Simulation summary

1. lead lanthanum aluminum oxide (PbLaAlO4) (I4mm): r2SCAN meta-GGA volume 12.9 Å³/atom
2. rock-salt SrS (Fm-3m), uniaxial [001] strain of -0.5%: DFT (PBEsol) (remark: doubtful) electron band mass 0.40 mₑ
3. aluminum tungsten oxide (Al2WO6) (P-31m): r2SCAN meta-GGA optical dielectric constant calculated with r2SCAN 4.84
4. rhombohedral GeTe, under biaxial strain of -2% in the (0001) plane: DFT (PBEsol) (remark: without LO-TO splitting) highest Γ-point phonon frequency 134 cm^-1; vs experiment: unstrained GeTe (rhombohedral, R3m): highest zone-centre phonon 123 cm⁻¹ (A1 mode, Raman)
5. bismuth rhodium telluride (BiRhTe) (P213): r2SCAN meta-GGA computed bandgap energy 0.24 eV
6. strontium calcium phosphide (Sr2CaP2) (Cmc21): r2SCAN, with polar phonons by Feynman's polaron large-polaron mass m_pol (electrons) 0.573 mₑ
7. MgVO3 (R-3): r2SCAN+rVV10 heat of formation -2.84 eV per atom
8. SrZnOTe (P63mc): HSE06 hybrid DFT computed bandgap energy 2.81 eV
9. BaSrO2 (R-3m): HSE06+D3 computed lowest direct bandgap 3.92 eV, crystal density 5.81 g/cm^3, decomposition energy (negative if stable) 21 meV atom⁻¹
10. Ti-Ru-Mo compound Ti2RuMo (P4/mmm): DFT (PBE) volume 15.3 Å³/atom
11. α-Ti (P63/mmc): DFT (PBEsol) bulk modulus K 119 GPa; vs experiment: bulk modulus 108.4 GPa (α (hcp), 293 K)
12. sodium calcium phosphide (NaCaP) (F-43m): r2SCAN+rVV10 heat of formation -0.99 eV per atom
13. lithium thallium oxide (LiTlO2) (R-3m): r2SCAN meta-GGA crystal density 8.49 g/cm^3, decomposition energy (negative if stable) 38 meV atom⁻¹, cohesive energy (E_coh) 3.57 eV per atom
14. ZnTe:P (N_P = 10^16.05 cm⁻³, T_growth = 575 °C, anion share = 1): VASP (PBEsol with hybrid band edges) (remark: an upper limit) log₁₀ of the charge carried by compensating defects in e per cm³ 12
15. LiCdSb (F-43m): r2SCAN meta-GGA volume 24.9 Å³/atom
16. LiTiO2 (P-3m1): r2SCAN meta-GGA density of states within about 0.2 eV of the Fermi energy 0.356 states/eV per atom, mean Fermi velocity ⟨vF⟩ 4.273 10⁵ m/s
17. BiSbSeTe2 (P21/m), sheet, 2 layers: MACE-MPA-0+D3(BJ) (machine-learned potential) cleaving energy 0.43 J m-2
18. zinc-blende CdTe (F-43m), under biaxial strain of +3% in the (001) plane: PET-OMAD-S (machine-learned potential) wavenumber of the lowest-lying optical phonon at the Brillouin zone centre (negative if imaginary) 135.4 cm^-1, Tr(κL)/3 at 300 K 6.023 W/mK, basal-plane (⊥ c) lattice thermal conductivity at T = 300 K 6.186 W/mK, lattice thermal conductivity κL along c at 300 K 5.697 W/mK, lattice thermal conductivity (κxx + κyy + κzz)/3 at 300 K with one isotope per element 6.147 W/mK; vs experiment: unstrained CdTe (F-43m): thermal conductivity 0.06 W/(cm K) (298 K, approximate value); unstrained CdTe (cubic, F-43m): thermal conductivity 6.3 W/(m K) (300 K); unstrained CdTe (zincblende, F-43m): thermal conductivity 0.06 W/(cm K), or 6 W/(m K)
19. TlMnO2 (P-1): DFT (PBEsol) crystal density 7.45 g/cm^3
20. SnNb2CCl2 (P-3m1): DFT (PBEsol) volume 19.1 Å³/atom
21. Ca-Pd compound Ca5Pd2 (C2/c): r2SCAN meta-GGA heat of formation -0.48 eV per atom
22. Ir-Be compound IrBe3 (I4/mmm): r2SCAN meta-GGA heat of formation -0.43 eV per atom
23. yttrium indium nitride (Y2InN3) (P-3m1): PET-OMat-S (machine-learned potential) wavenumber of the lowest-lying optical phonon at the Brillouin zone centre (negative if imaginary) 93.79 cm^-1
24. potassium titanium sulfide (K2TiS3) (Cmcm): r2SCAN meta-GGA volume 26.6 Å³/atom
25. yttrium aluminum hydride (Y2AlH2) (I4/mmm): r2SCAN meta-GGA electron-phonon resistivity at 300 K 19.6 μΩ-cm
26. CaCuSi (P63/mmc): r2SCAN meta-GGA (remark: the magnetic order is undecided) volume magnetization μ0M 0.04 T, magnitude of the spin polarisation of the Fermi-level density of states 46 %, energy of the lowest non-ferromagnetic order relative to the ferromagnetic state 3 meV per magnetic atom
27. barium titanium oxide (Ba2TiO4) (C2/m): the RPA on formation and cohesion (on PBEsol's orbitals) (remark: from hcp Ti) ΔEf^RPA -3.20 eV per atom; vs experiment: Ba2TiO4 (P21/c): formation enthalpy -2243 kJ/mol
28. indium scandium nitride (In2ScN3) (P-3m1): mBJ electron band mass 0.23 mₑ
29. bismuth gold sulfide (BiAu3S3) (R3c): HSE06 hybrid DFT computed lowest direct bandgap 2.14 eV
30. cubic antiperovskite Na3OCl: HSE06@PBE computed smallest direct gap 3.727 eV
31. yttrium scandium gallium nitride (YSc3GaN5) (I4mm), with the lattice vectors of YSc3InN5: AM05 computed bandgap energy 0.20 eV
32. ThTe2Se (Cmcm): HSEsol crystal density 8.32 g/cm^3, decomposition energy (negative if stable) 132 meV atom⁻¹